Computed values

| Compound | Symmetry | System | Method | Electronic heat capacity coefficient [mJ/(mol K²)] | measured |
|---|---|---|---|---|---|
| MgNb₂Ir₃ | P4/mmm | - | PBEsol+DMFT | 12.882 | - |
| VPd₃ | Pm3̄m | +1.5% uniaxial strain along [001] | PBEsol+DMFT | 73.80 | - |
| Rh₆CoPt₂ | - | (100)-oriented slab, about 11 Å thick (on the ordered crystal's own axes) | PBEsol+DMFT | 65.619 | - |
| NbPtS₃Se | Pm | - | PBEsol+DMFT | 7.686 | - |
| V5S8 | C2/m | - | PBEsol+DMFT | 67.41 | - |
| ZrTaNb₆ | Amm2 | +1.2% shear strain between [001] and [010] | PBEsol+DMFT | 31.992 | - |
| Ti₂CoNiSi₂ | R3m | +2% biaxial strain in the (0001) plane | PBEsol+DMFT | 12.522 | - |
| GdCo₂Ge₂ | I4/mmm | +4.5% shear strain between [001] and [100] | PBEsol+DMFT | 9.305 | - |
| Au₂NiSn | R3m | +1.8% shear strain between [1-100] and [0001] | PBEsol+DMFT | 7.020 | - |
| C16 Zr₂Ni | - | - | PBEsol+DMFT | 7.809 | Sommerfeld coefficient = 18 mJ/(mol K²) (at a low temperature, by calorimetry) |
| Fe₆BSi₂ | P6̄2m | +3% biaxial strain in the (0001) plane | PBEsol+DMFT | 168.21 | - |
| Ti₂Co₄GeAl | P4/mmm | - | PBEsol+DMFT | 38.184 | - |